formula	symmetry	case	theory	remark	calculated band gap Eg [eV]	experiment
CaMg2CrSe4	Fmmm	-	HSE06	not the ground state	1.57	-
triclinic Li2FeW2O8	P-1	-	r2SCAN+U	-	2.27	-
monoclinic Na3MnRh2S6	C2/m	-	HSE06	-	0.99	-
cubic PdAl2	Fm-3m	-	r2SCAN-L	-	0.00	-
Zr6PtCu	Pm-3	-	r2SCAN+SOC	-	0.00	-
triclinic Ge2W8Se13S16	P-1	-	HSE06	-	0.60	-
tetragonal RaPb2BrF5	P4/nmm	-	HSE06	-	4.24	-
monoclinic Ba4AsPI2	P2/m	-	HSE06	-	1.81	-
monoclinic KNa(SH)2	C2/m	-	HSE06	-	4.33	-
orthorhombic Sc6Ir5Ge	Immm	-	r²SCAN	-	0.00	-
tetragonal YRhGaAl4	P4/mmm	-	r²SCAN	-	0.00	-
tetragonal MgZnSnO4	P4_322	-	HSE06	-	4.00	-
monoclinic Lu2MgSnO6	P2_1/c	-	PBE0	-	6.51	-
tetragonal ZnMg2	I4/mcm	-	HSE06	-	0.00	-
triclinic C17H10FN3O2	P-1	-	HSE06	-	3.10	-
In3GaSc2P6	C222	-	MS0	-	1.83	-
tetragonal Ba4CuAuAs2	P4/nmm	2/2 SL	HSE06	-	0.72	-
tetragonal ordered Cu4Sn0.5Ge0.5	P422	-	HSE06	-	0.00	-
monoclinic K2SrNpTe4	P2/m	-	HSE06	-	1.06	-
L12 NbRu3	-	-	PBEsol	-	0.00	NbRu3 (phase not stated): band gap 0 eV (a metal, no gap)
orthorhombic UO2Cl2	Pnma	-	HSE06	-	3.43	-
orthorhombic SnTe2Se	Cmcm	-	HSE06	-	0.00	-
Ba2AsBr	R-3m	-	HSE06	-	1.78	-
rhombohedral Cs3TaSeTe3	R3m	-	HSE06	-	2.39	-
NiNbP2	P63/mmc	on the lattice of NiMoP2	HSE06	-	0.00	-
orthorhombic In2O3	Cmc2_1	+3% biaxial strain parallel to (001)	TASK	-	2.54	unstrained In2O3 (Ia-3): optical gap 3.7 eV (roughly, the onset of strong absorption, above a weak onset, at an unstated temperature)
tetragonal O	I4/mmm	pressure: 2 GPa	optB88-vdW	-	0.00	-
roquesite (CuInS2)	-	+3% uniaxial deformation along [100], cell otherwise fixed	HSE06	-	1.11	unstrained CuInS2 (I-42d): band gap 1.53 eV (bulk)
rhombohedral Nb3Si(PO4)6	R3	-	HSE06	-	1.17	-
orthorhombic Na4AlNH4	Imm2	-	r2SCAN+rVV10	-	3.07	-
trigonal RbSrCeCl6	P-31c	-	HSE06	-	4.86	-
monoclinic SrTiSi2O7	C2	-	HSE06	-	4.67	-